{"formula": "NiPd2Zn4", "sg": "I4/mmm", "xc": "DFT (r2SCAN)", "ε_2^inter(0.5 eV)": 66, "ε_2^inter(0.75 eV)": 28, "ε_2^inter(1 eV)": 16, "ε_2^inter(1.25 eV)": 15, "ε_2^inter(1.5 eV)": 16, "ε_2^inter(2 eV)": 13}
{"formula": "Ca5VO6", "sg": "C2/m", "case": "-1% uniaxial strain along [010]", "xc": "MACE-MPA-0 (machine-learned potential)", "remark": "not the ground state", "min. optical phonon freq. at Γ (imag. as negative) [cm^-1]": 177.1}
{"formula": "ZrCr2AlC2", "sg": "P63/mmc", "case": "on the lattice of TiCr2AlC2", "xc": "PET-OMat-S (machine-learned potential)", "bulk modulus K [GPa]": 230}
{"formula": "Sc2Ru5AlB2", "sg": "P4/mbm", "xc": "DFT (r2SCAN)", "ε_2^inter(3 eV)": 16, "ε_2^inter(5 eV)": 11}
{"formula": "Ni2ZnSi2", "sg": "C2/m", "xc": "DFT (r2SCAN)", "θ_D^el [K]": 435.8}
{"formula": "Li3PbSb3Te7", "sg": "R3", "case": "temperature: 600, bands: hse06, carriers: electrons, doping: 19", "xc": "strained cells' stresses (r2SCAN)", "longitudinal modulus C_L as entered in AMSET [GPa]": 44}
{"formula": "Ta5AlSi2", "sg": "I4/mcm", "case": "neutral Ta monovacancy (V_{Ta}) (11-fold site), 32-atom cell", "xc": "MS-PBEl", "electronic DOS in a window of about ±0.4 eV centered on the Fermi energy [states/eV per atom]": 0.408}
{"formula": "AgF2 (silver difluoride)", "sg": "Pbcn", "xc": "r2SCAN+rVV10", "Ag 4d orbital occupancy per atom": 9.3, "silver 4d band centre (filled states only, valence band top at zero) [eV]": -2.38, "F 2p orbital occupancy per atom": 5.6, "fluorine 2p band centre (filled states only, valence band top at zero) [eV]": -3.29}
{"formula": "BaRh2Sn2", "sg": "Fddd", "xc": "DFT (r2SCAN)", "electric field gradient V_zz at Ba [×10²¹ V/m²]": -9.66, "electric field gradient asymmetry η at the barium nucleus": 0.71, "unsigned quadrupole coupling constant (QCC) of Ba [MHz]": 55.1, "highest nuclear quadrupole resonance frequency of barium [MHz]": 29.8, "electric field gradient V_zz at Rh [×10²¹ V/m²]": -2.10, "electric field gradient asymmetry η at the rhodium nucleus": 0.47}
{"formula": "Mg2SnSiAs4", "sg": "I-4", "case": "(1 0 0) facet", "xc": "r2SCAN+rVV10", "surface formation energy [J m⁻²]": 0.97}
{"formula": "Rb2LiNiF6", "sg": "I4/mmm", "xc": "hybrid DFT (HSE06)", "highest Ni on-site moment magnitude within atom-centered spheres [Bohr magnetons]": 0.86}
{"formula": "Yb3Ge5/germanium(110)", "xc": "r2SCAN with HSE06 band edges", "electron Schottky barrier [eV]": 0.55, "hole Schottky barrier [eV]": 0.10}
{"formula": "In5AlP5Sb", "sg": "Pmm2", "case": "-1% uniaxial strain along [100]", "xc": "DFT (r2SCAN)", "atomic volume [A^3/atom]": 26.0}
{"formula": "Ru2CoAgAl6", "sg": "Amm2", "xc": "BEEF-vdW", "electronic DOS in a window of about ±0.2 eV centered on the Fermi energy [states/eV per atom]": 0.369}
{"formula": "CdIn2GeAs4", "sg": "I-42m", "case": "(1 1 0) facet", "xc": "DFT (r2SCAN)", "r2SCAN molecular adsorption energy of NH3 [eV]": -1.02}
{"formula": "Hf6Ru5Rh", "sg": "Immm", "xc": "DFT (r2SCAN)", "electronic density of states at the Fermi level N(E_F) [per eV per atom]": 0.37}
{"formula": "Y5In", "sg": "P4/mmm", "xc": "DFT (r2SCAN)", "electronic DOS in a window of about ±0.2 eV centered on the Fermi energy [states/eV per atom]": 1.318, "VRH shear modulus G [GPa]": 21.59, "Hill-averaged Young's modulus [GPa]": 55.57, "C11 [GPa]": 73.40, "C12 [GPa]": 17.11, "C13 [GPa]": 39.08}
{"formula": "Rb3TlZn2F8", "sg": "P-3m1", "xc": "DFT (r2SCAN)", "electric field gradient V_zz at Tl [×10²¹ V/m²]": -10.0, "electric field gradient asymmetry η at the thallium nucleus": 0.00, "electric field gradient V_zz at Zn [×10²¹ V/m²]": -4.11, "electric field gradient asymmetry η at the zinc nucleus": 0.00, "unsigned quadrupole coupling constant (QCC) of Zn [MHz]": 12.1, "highest nuclear quadrupole resonance frequency of zinc [MHz]": 3.64}
{"formula": "Ga3V on an a-HfSiO4 substrate", "xc": "r2SCAN with HSE06 band edges", "remark": "a learned potential made the glass; doubtful", "hole Schottky barrier [eV]": 4.639}
{"formula": "ordered Cs0.75Rb0.25I", "sg": "Im-3m", "xc": "DFT (LDA)", "m_h* (harmonic average over directions) [m₀]": 0.875}
{"formula": "NiSiP2", "sg": "P3m1", "case": "(11-20) surface, 3.4 Å film", "xc": "DFT (r2SCAN)", "electronic DOS in a window of about ±0.2 eV centered on the Fermi energy [states/eV per atom]": 0.611}
{"formula": "Cu(C10H10N4)(NO3)2", "sg": "P-1", "xc": "r2SCAN+rVV10", "shear modulus μ [GPa]": 9, "Young's modulus [GPa]": 24}
{"formula": "Sr3PbSe4", "sg": "P4/mmm", "xc": "SevenNet-0 (machine-learned potential)", "min. optical phonon freq. at Γ (imag. as negative) [cm^-1]": 24.12}
{"formula": "SrSi7N10", "sg": "Pc", "case": "(0 1 0) facet, outermost layer N, subsurface Sr, 2 Si and 2 N, from the bulk band edges", "xc": "DFT (r2SCAN)", "surface ionization energy [eV]": 5.35}
{"formula": "Pd5Te2", "sg": "C2/c", "xc": "DFT (r2SCAN)", "mean atoms-in-molecules (AIM) basin volume for Pd [Å3]": 17.2, "mean atoms-in-molecules (AIM) basin volume for Te [Å3]": 20.9}
{"formula": "Cd31WSe32", "sg": "Pm-3m", "xc": "DFT (r2SCAN)", "formation enthalpy [eV atom⁻¹]": -0.63}
{"formula": "K2AgEuCl6", "sg": "R-3m", "xc": "r2SCAN+rVV10", "plasma frequency [eV]": 0.77, "r.m.s. Fermi speed [×10⁵ m/s]": 1.33, "product of electrical resistivity ρ and carrier mean free path λ [×10⁻¹⁶ Ω m²]": 125, "lowest plasma frequency ω_p [eV]": 0.75, "largest principal value of ω_p [eV]": 0.78, "ρλ along the most favorable axis [×10⁻¹⁶ Ω m²]": 124}
{"formula": "Pt2Ge3", "sg": "P63/mmc", "xc": "DFT (r2SCAN)", "bandgap calculated with spin–orbit coupling (SOC) [eV]": 0.00}
{"formula": "Pb7Se3Te4", "sg": "R-3m", "case": "R-3m order with 43% unlike pairs", "xc": "DFT (r2SCAN)", "atomic volume [A^3/atom]": 32.5}
{"formula": "RuTe2 (ruthenium ditelluride)", "sg": "Pa-3", "lab value": "formation enthalpy = -121.1 kJ/mol (powder, 298.15 K, Knudsen effusion mass spectrometry at 860-1030 K)", "xc": "DFT (r2SCAN)", "formation enthalpy [eV atom⁻¹]": -0.39}
{"formula": "Nb2S", "sg": "C2/m", "xc": "DFT (r2SCAN)", "reflectivity for light of wavelength 450 nm [%]": 50, "reflectivity for light of wavelength 550 nm [%]": 53, "reflectivity for light of wavelength 633 nm [%]": 55, "reflectivity for light of wavelength 650 nm [%]": 56}
{"formula": "CIPS (copper indium thiophosphate)", "xc": "r2SCAN+rVV10", "average Bader charge of Cu [e]": 0.56, "average Bader charge of In [e]": 1.41, "average Bader charge of P [e]": 1.25, "average Bader charge of S [e]": -0.75}